DFT results

[HSE06] Mg2VBr6 in C2/m: computed direct gap Eg^dir = 4.38 eV
[HSE06] Ba3Ti4Ta4O21 in C2/c: computed direct gap Eg^dir = 3.80 eV, computed band gap with SOC = 3.80 eV, computed minimum direct band gap with spin-orbit coupling = 3.80 eV
[HSE06] Na2(SH)(SeH) in Pmc21: computed direct gap Eg^dir = 4.00 eV, computed band gap with SOC = 3.77 eV
[HSE06] CsKHgO2 in I4mm: computed direct gap Eg^dir = 3.58 eV, computed band gap with SOC = 3.36 eV, computed minimum direct band gap with spin-orbit coupling = 3.55 eV
[HSE06] CuNiTeO6 in P42nm: computed direct gap Eg^dir = 1.50 eV, computed band gap with SOC = 1.48 eV
[HSE06] CsPd(SO4)2 in P-1: computed direct gap Eg^dir = 1.28 eV
[HSE06] Cu2CdSiSe3S in Cm: computed direct gap Eg^dir = 1.69 eV, computed band gap with SOC = 1.65 eV, density ρ = 5.10 g cm⁻³, energy relative to competing phases = 6 meV/atom
[HSE06] NaAlGeSe3 in P21/m: computed direct gap Eg^dir = 1.80 eV, computed band gap with SOC = 1.58 eV
[HSE06] Ti3O5 in P2/c: computed direct gap Eg^dir = 1.75 eV [expt.: Ti3O5 (C2/m): band gap 0.3 eV (single crystal, 295 K, onset of optical conductivity from polarized reflectivity)]
[HSE06] MgSnAsP in I212121: computed direct gap Eg^dir = 1.72 eV
[HSE06] Ba2ThZrO6 in P21/c: computed direct gap Eg^dir = 5.47 eV, computed band gap with SOC = 5.21 eV, density ρ = 7.02 g cm⁻³, energy relative to competing phases = 37 meV/atom
[HSE06] Dy2Mo3O10(SeO3)2·H2O in P21/m (remark: 4f levels left out): computed direct gap Eg^dir = 2.69 eV